compound	symmetry	system	functional	remark	result	observed
wurtzite zinc telluride	P63mc	-	LDA	-	hole effective mass (harmonic mean over directions) 0.179 m₀	ZnTe (phase not stated): hole mass 0.6 m_e (directional geometric average mass)
B2 ScRu	-	-	GGA-PBEsol	without LO-TO splitting	highest-frequency Γ mode without LO–TO splitting 218 cm-1	-
TiSn2O6	P42/mnm	-	GGA-PBE	-	modulus of elasticity in shear 91.7 GPa; tensile modulus 236 GPa	-
AlBAs2	P-4m2	under biaxial strain of +1% in the (001) plane	GGA-PBEsol	-	electron effective mass 0.48 m₀	-
LuNi2Si	Cmcm	-	r²SCAN	-	heat of formation -0.70 eV/atom	-
V6BeSi	Pm-3	-	GGA-PBE	-	density 5.61 g/cm³; decomposition energy (negative if stable) 63 meV per atom; energy of cohesion 5.28 eV/atom	-
rock-salt ZrN	Fm-3m	-2.25% biaxial strain in the (001) plane, other dimensions held	PET-OMat-S (machine-learned potential)	-	lowest ω_opt(Γ) (< 0 if imaginary) 464.1 cm-1	-
tin monoxide	Pmn21	nanosheet, thickness of 2 layers	r2SCAN+rVV10	-	cleavage energy 0.37 J m-2	-
GaAl2NP2	P3m1	under biaxial strain of -1.5% in the (0001) plane	r²SCAN	-	energy relative to the unstrained structure 5.609 meV per atom; avg. in-plane stress (+ = tension) -3.559 GPa	-
ZrMoN	P3m1	-	GGA-PBEsol	-	c13 142.4 GPa; c33 407.9 GPa; c44 86.10 GPa; isotropically averaged Drude plasma energy 4.473 eV; free-carrier plasma energy in the ab plane 4.367 eV; Drude plasma frequency for light polarized along c 4.678 eV	-
calcium	I4/mmm	-	r²SCAN	-	density 1.54 g/cm³; N(EF) 1.522 per eV per atom	Ca (α, Fm-3m): density 1.55 g/cm³ (300 K)
Sm4N2S3	C2/m	-	HSE06	4f levels left out	computed direct gap Eg^dir 2.12 eV	-
lithium dihydrogen phosphate	Fdd2	-	HSE06	-	computed bandgap energy 7.66 eV	-
Bi2Ti2S5	P-6m2	-	r2SCAN+D4	-	computed bandgap energy 0.00 eV	-
potassium sulfide	Fm-3m	under 6 GPa	GGA-PBEsol	-	atomic volume 26.9 Å³ per atom	K2S (Fm-3m) at ambient pressure: volume 33.65 Å³/atom (diffraction)
fluorite-type LuH2	Fm-3m	+2.25% biaxial strain in the (001) plane	r²SCAN	-	product of resistivity and electron mean free path in the ab plane 13.91 10⁻¹⁶ Ω m²; product of resistivity and electron mean free path along the c direction 14.68 10⁻¹⁶ Ω m²; energy relative to the unstrained structure 5.598 meV per atom; avg. in-plane stress (+ = tension) 3.703 GPa	-
brucite MgH2O2	P-3m1	+3% biaxial strain in the (0001) plane	PBE+D3(BJ)	-	c33 69.27 GPa; c44 29.18 GPa; energy relative to the unstrained structure 8.060 meV per atom; avg. in-plane stress (+ = tension) 5.547 GPa; polycrystalline Poisson's ratio ν (Hill average) 0.168	unstrained MgH2O2 (brucite, trigonal, P-3m1): C33 46.3 GPa (single crystal, 300 K, Brillouin scattering), C44 21.7 GPa (single crystal, 300 K, Brillouin scattering)
indium oxybromide	Pmmn	-	the Bethe-Salpeter equation (on r2SCAN's bands)	-	BSE binding energy of the lowest singlet exciton 0.307 eV; offset above S1 of the lowest singlet exciton that is not optically dark 0.000 meV	-
YCuTe2	P3m1	-	r²SCAN	without LO-TO splitting	highest-frequency Γ mode without LO–TO splitting 184 cm-1	-
KVF4	Pnma	-	r2SCAN+U	-	density 3.06 g/cm³; decomposition energy (negative if stable) -16 meV per atom	-
copper(I) tetraiodomercurate(II)	I-42m	gap: HSE06, wavelength: 1550, thickness: 500	r2SCAN+rVV10	-	computed Kane parameter Ep for the transition across the lowest direct bandgap 2.21 eV	-
Li5Co2Al3	P4/mmm	-	GGA-PBE	-	density 2.54 g/cm³; decomposition energy (negative if stable) 30 meV per atom; energy of cohesion 3.10 eV/atom; N(EF) 0.49 per eV per atom	-
L10 titanium aluminide	-	under biaxial strain of +1.5% in the (001) plane	revPBE	without LO-TO splitting	highest-frequency Γ mode without LO–TO splitting 301 cm-1	-
YRu2Si2	I4/mmm	-	r2SCAN with the coupling to phonons	-	linear specific heat coefficient at the r2SCAN level 6.23 mJ/(mol K²)	-
CsFeBr4	P-1	-	r2SCAN+rVV10	-	density 4.08 g/cm³; decomposition energy (negative if stable) 15 meV per atom; energy of cohesion 3.15 eV/atom	-
rubidium tetrachlorochromate(II)	P21/c	-	r2SCAN+rVV10	-	magnetic moment 0.00 Bohr magnetons per atom	-
Ca2TiO4	Fd-3m	-	r²SCAN	-	density 3.40 g/cm³; decomposition energy (negative if stable) 88 meV per atom; energy of cohesion 6.19 eV/atom	-
Lu2AgF7	C2/m	-	HSE06	-	computed bandgap energy 5.40 eV	-
ScSeBr	Pmmn	-	DD-r2SCANH with spin-orbit coupling	-	computed bandgap energy 2.75 eV	-
bismuth tantalate	I41/amd	-1% axial strain in the [001] direction	PET-OMAD-S+D3(BJ) (machine-learned potential)	-	energy relative to the unstrained structure 0.962 meV per atom; uniaxial normal stress (compression negative) -1.980 GPa	-
scandium sulfate	R-3c	-	r2SCAN+rVV10	-	heat of formation -2.28 eV/atom	Sc2(SO4)3 (R-3): formation enthalpy -881 kcal/mol (298 K, solution calorimetry)
Sr4S3O	Pm-3m	-	PET-OMAD-S (machine-learned potential)	-	atomic volume 24.6 Å³ per atom	-